1. K3SbTe3 (space group P213): r²SCAN+rVV10 total magnetic moment per atom 0.00 μB per atom
2. zinc-blende BP (space group F-43m), at 10 GPa: PET-OMAD-S (machine-learned potential) compression modulus 198 GPa [observed: BP (F-43m) at ambient pressure: bulk modulus 173 GPa]
3. Rh9V2W (space group R-3m, No. 166): r2SCAN meta-GGA total magnetic moment per atom 0.00 μB per atom
4. T2-MgAl2C2 (space group P-3m1), +2% uniaxial strain along [11-20], other dimensions held: DFT (PBE) E_strain 4.476 meV/atom, uniaxial stress (tension positive) 6.202 GPa
5. Cu2HfSe4Tl2 (space group C222, No. 21): r²SCAN+rVV10 cell volume per atom 24.7 Å^3/atom
6. vacancy-ordered double perovskite cesium chlorostannate, (001) biaxial strain, ε = -1%: DFT (PBEsol) lowest zone-center optical phonon frequency (negative if imaginary) 45.98 1/cm
7. Li2BaSiS4 (space group I-42m): evGW0 calculated E_g 4.88 eV
8. shandite-type In2Ni3Se2: DFT (PBEsol) bulk resistivity at room temperature 37.8 micro-ohm cm
9. C15 Ir2Y: optB86b-vdW cell volume per atom 17.9 Å^3/atom [observed: volume 17.75 Å³/atom (diffraction)]
10. Pt2Se6Ti (space group P-3m1, No. 164), neutral Pt on the Ti site, 36-atom supercell: PBE+D3(BJ) mean outward NN displacement Δr around the defect -0.013 Å, largest displacement magnitude among host-lattice atoms 0.228 Å
11. AuNaTe (space group P63/mmc, No. 194): r2SCAN meta-GGA total magnetic moment per atom 0.00 μB per atom
12. F2FeO2Sb (space group C2/c, No. 15), at p = 8 GPa: WC calculated E_g (direct) 0.388 eV